formula, symmetry, case, theory, volume [Å³/atom], experiment
Chinese purple, I41/acd, -, r²SCAN, 14.0, "volume 14.07 Å³/atom (293 K, diffraction)"
Rh2Ga9, I4/m, -, r²SCAN, 17.3, Rh2Ga9 (Pc): volume 16.40 Å³/atom (diffraction)
NaVMo2O8, C2/m, -, r²SCAN+U, 14.6, -
BaSrZr2O6, Imm2, +1% [100] uniaxial strain, rigid-ion Morse (force field), 14.6, -
PdNi, Pm-3m, -, PET-OMat-S (machine-learned potential), 13.2, -
V9InSn2, P-3c1, -, GGA-PBEsol, 14.7, -
Ca3Mg, Cmcm, +0.75% uniaxial strain along [001], MEAM (force field), 37.2, -
Na6VF8, Fm-3m, -, r²SCAN+U, 13.0, -
Ta5B6, Cmmm, -, r²SCAN, 10.6, volume 10.61 Å³/atom (diffraction)
CdHg3MgSe5, C222, -, GGA-PBEsol, 28.3, -
orthorhombic cadmium diphosphide, -, +2% biaxial strain parallel to (100), PET-MAD-S 1.6 (machine-learned potential), 23.9, unstrained CdP2 (Pna21): volume 23.07 Å³/atom (diffraction)
Nb5Si2, C2/m, -, r²SCAN, 16.6, -
indium metal, R-3m, -, PET-OMAD-S (machine-learned potential), 25.7, In (I4/mmm): volume 26.02 Å³/atom (diffraction)
MgPb3Sn2Te6, C2/m, -, r²SCAN+rVV10, 32.0, -
Li3UO4, I4/mmm, +1% uniaxial strain along [100], HISS, 10.4, -
ordered Ti2Ta0.5Nb0.5, P-1, -, r²SCAN, 17.5, -
Ag2HgSnS4, I-42m, -, GGA-PBEsol, 23.9, -
LaAlSn2, P-3m1, -, GGA-PBEsol, 27.3, -
Cs3CePu2Te6, C2/m, -, r²SCAN+rVV10, 41.3, -
Zr3TiO8, P-43m, -1.2% biaxial strain in the (001) plane, rigid-ion Morse (force field), 10.9, -
Kr, P63/mmc, at 2 GPa, r²SCAN+D3(BJ), 35.5, -
Sc2GeTe, P63/mmc, -, HSE, 23.3, -
RuSb4, C2/c, -, r²SCAN+rVV10, 26.3, -
MgZr2Ge, P4/mmm, -, GGA-PBEsol, 19.1, -
Sc2Mn3Si, P63/mmc, -, r²SCAN, 16.1, -
V5WRu6, P2/m, -, r²SCAN, 13.7, -
K2Ag2NpTe4, C2/m, -, r²SCAN+rVV10, 31.4, -
Zn2Hg2Se3Te, P3m1, -, GGA-PBEsol, 26.9, -
MgAu5, P-62m, -, r²SCAN, 17.4, -
Ta10Ge6C, P-31m, -, r²SCAN, 15.7, -
BaMn2Cu3GeAs2, P4mm, -, r²SCAN, 18.1, -
barium metal-I, -, -1.5% biaxial strain parallel to (001), mBEEF, 65.9, "unstrained Ba (Im-3m): volume 62.50 Å³/atom (5 K, diffraction)"